DFT results

Sn(100) bonded to CeO2(110) (fluorite type) was studied in r2SCAN+rVV10 with HSE06 band edges, where its electron barrier equals 0.87 eV.

Within r2SCAN, rhombohedral Ba2Pt6GaAl (space group R-3m) is found to have an electrons per atom (filled shells, Ba 5p) of 6.0, a band centre from the Fermi level (filled shells, Ba 5p) of -13.51 eV, an electrons per atom (filled shells, Pt 5d) of 9.2, a band centre from the Fermi level (filled shells, Pt 5d) of -2.97 eV, an electrons per atom (filled shells, Ga 4s) of 1.2 and a band centre from the Fermi level (filled shells, Ga 4s) of -7.39 eV.

Within r2SCAN+U, trigonal Ba3FeSn2O9 (space group P-3m1) is found to have a states at the Fermi level per eV per atom of its element (Ba 5d) of 0.002, a states at the Fermi level per eV per atom of its element (Fe 3d) of 0.17, a states at the Fermi level per eV per atom of its element (Sn 5s) of 0.004, a states at the Fermi level per eV per atom of its element (Sn 5p) of 0.009 and a states at the Fermi level per eV per atom of its element (O 2p) of 0.11.

monoclinic Ca4Ni3C5 (space group C2/m) was studied in HSE06 + spin-orbit coupling, where its undoped conductivity over relaxation time (300 K) equals 46 ×10¹⁸ per Ω m s, its undoped conductivity over relaxation time (600 K) equals 46 ×10¹⁸ per Ω m s and its undoped conductivity over relaxation time (900 K) equals 48 ×10¹⁸ per Ω m s.

ThFe5P3 (space group Pnma) was studied in r2SCAN, where its net spin moment (with spin-orbit coupling) equals 11.93 μB per formula unit.

Within r2SCAN, orthorhombic Na2UMo2O10 (space group P2_12_12_1) is found to have an energy above hull of 2 meV/atom, a cohesive energy of 5.64 eV/atom, a density of 4.27 g/cm³ and a formation energy with spin-orbit coupling of -2.492 eV/atom.

triclinic PtS4F (space group P-1) was studied in HSE06, where its computed least direct gap equals 2.83 eV, its computed band gap with spin-orbit coupling equals 2.61 eV and its computed least direct gap with spin-orbit coupling equals 2.81 eV.

Si0.87B0.13O1.94 glass was studied in r2SCAN+rVV10 (remark: a learned potential made the glass), where its density equals 2.155 g/cm³, its Young's modulus equals 61.120 GPa, its mean coordination of the cations equals 3.862, its mean bond length equals 1.595 Å and its formation energy equals -2.921 eV/atom.

The (01-12) facet of rhombohedral PdAlO2 (space group R-3m) was studied in r2SCAN, where its work function equals 4.99 eV.

trigonal YAl2Ge2 (space group P-3m1) was studied in rev-vdW-DF2, where its volume equals 21.1 Å³ per atom. Measurements on YAl2Ge2 (P-3m1) find a volume of 20.52 Å³/atom (diffraction).

CsIn3O5 (space group Pnma) was studied in r2SCAN, where its mean phonon frequency (Cs) equals 77 cm-1, its mean phonon frequency (In) equals 167 cm-1 and its mean phonon frequency (O) equals 394 cm-1.

orthorhombic Ir5Ga6 (space group Immm) was studied in r2SCAN, where its unscreened plasma energy of free electrons equals 4.61 eV, its least unscreened plasma energy over polarisations equals 3.34 eV, its lowest plasmon equals 20.39 eV, its sunlight absorbed by an opaque piece equals 44 %, its daylight through a 10 nm film equals 24 % and its width of hyperbolic range equals 0.00 eV.

Within r2SCAN, Na4HoSc3Se8 (space group R-3m) is found to have an energy above hull of 6 meV/atom and a density of 4.51 g/cm³.

tetragonal ScGeTe (space group P4/nmm) was studied in r2SCAN, where its unscreened plasma energy of free electrons equals 5.45 eV, its least unscreened plasma energy over polarisations equals 3.56 eV, its lowest plasmon equals 17.16 eV, its sunlight absorbed by an opaque piece equals 44 %, its daylight through a 10 nm film equals 35 % and its width of hyperbolic range equals 0.00 eV.

ScGeTaO6 (space group P42nm) was studied in r2SCAN, where its rms displacement along one axis at 298 K (Sc) equals 0.066 Å, its rms displacement along one axis at 298 K (Ge) equals 0.056 Å, its rms displacement along one axis at 298 K (Ta) equals 0.055 Å and its rms displacement along one axis at 298 K (O) equals 0.070 Å.

Within PET-OMAD-S (machine-learned potential), CaPbSSe (space group R3m) is found to have a volume of 25.6 Å³ per atom.

Within r2SCAN, SrLaB12 (space group P4/mmm) is found to have a states at the Fermi level of 0.076 per eV per atom.

Within r2SCAN+rVV10, CoSc6Br10 (space group P-1) is found to have a nearest neighbours (Co–Sc) of 2.33 Å and a nearest neighbours (Sc–Br) of 2.61 Å.

KSb2O4(PO4) (space group C2/c) was studied in r2SCAN, where its hole mass (along c) equals 4.8 m_e and its hole mass (along b) equals 7.4 m_e.

Mg-site Co (CoMg) in tetragonal MgCdZn2Te4 (space group I-42m) was studied in r2SCAN+rVV10 with HSE06 band edges (remark: further charges may be stable), where its unpaired electrons (charge 0) equals 3 and its unpaired electrons (charge -1) equals 2.

t-ZrO2(101)/rhombohedral GeSb2Te4(0001) was studied in r2SCAN+rVV10 with HSE06 band edges, where its valence offset (film less substrate) equals -3.39 eV.

Within r2SCAN+rVV10 shifted to the HSE06 gap, orthorhombic Sr2BrCl3 (space group Amm2) is found to have a refractive index at 589 nm (along a) of 1.67, a refractive index at 589 nm (along b) of 1.64 and a refractive index at 589 nm (along c) of 1.66.

t-HfO2(100) on cubic ErNiSb(110) was studied in r2SCAN+rVV10, where its work of separation equals 2.02 J/m², its shortest distance across equals 2.06 Å and its interface dipole equals -1.47 eV.

Within r2SCAN shifted to the HSE06 gap, cubic AgSc5S8 (space group F-43m) is found to have a direct absorption at 589 nm of 0.00 per μm and an efficiency of an ideal solar cell 0.5 μm thick by direct absorption of 8.4 %.

Within r2SCAN, hexagonal Y3PdZn3Ge2 (space group P-62m) is found to have a mean interband ε2 from 800 to 2500 nm of 24.

tetragonal Cr3WSb8 (space group P422) (-3.6% biaxial strain parallel to (110), zero out-of-plane strain) was studied in PET-OMat-S (machine-learned potential), where its lowest optical phonon at the zone centre (negative if imaginary) equals 59.49 cm⁻¹.

Within AFQMC on cohesion (with the RPA's size correction), Tl2SrAs2O7 (space group R-3m) is found to have a cohesive energy by AFQMC of 4.29 eV per atom and a share of the cohesive energy that comes from correlation of 48 %.

tetragonal SrAg2In2 (space group I4/mmm) was studied in r2SCAN, where its volume equals 25.9 Å³ per atom.

monoclinic C14H15BrO (space group P2_1) was studied in r2SCAN+rVV10, where its electrons per atom (filled shells, C 2p) equals 2.9, its band centre from the valence band top (filled shells, C 2p) equals -4.46 eV, its electrons per atom (filled shells, H 1s) equals 0.7, its band centre from the valence band top (filled shells, H 1s) equals -5.00 eV, its electrons per atom (filled shells, O 2p) equals 4.6 and its band centre from the valence band top (filled shells, O 2p) equals -3.07 eV.

monoclinic Ba2Cu(BO3)2 (space group C2/m) (600 K) was studied in r2SCAN, where its frequency below which heat is carried in 100 nm grains (50%) equals 65 cm-1 and its frequency below which heat is carried in 100 nm grains (90%) equals 239 cm-1.

Within r2SCAN, cubic La3Pd6Ag2 (space group Im-3m) is found to have a mean Bader basin volume (La) of 25.2 Å³, a mean Bader basin volume (Pd) of 18.8 Å³ and a mean Bader basin volume (Ag) of 21.8 Å³.

Within HSE06 + spin-orbit coupling, the In0.5Ga0.5As0.9375Sb0.0625/AlSb0.625As0.375 interface, pseudomorphic on InP(001) is found to have an electron barrier from the first layer into the second of 0.892 eV, a hole barrier from the first layer into the second of -0.0413 eV, a computed first layer's gap of 0.562 eV and a computed second layer's gap of 1.41 eV.